First-principles data

B2 nickel monosilicide (NiSi); r2SCAN; E_hull 239 meV/atom; E_coh per atom 4.90 eV/atom; density of states at the Fermi level 0.21 per eV per atom; γ_band 1.00 mJ/(mol K²); ρ 6.57 g/cm3 [expt.: NiSi (Pnma): Sommerfeld coefficient 1.73 mJ/(mol K²), density 5.99 g/cm³]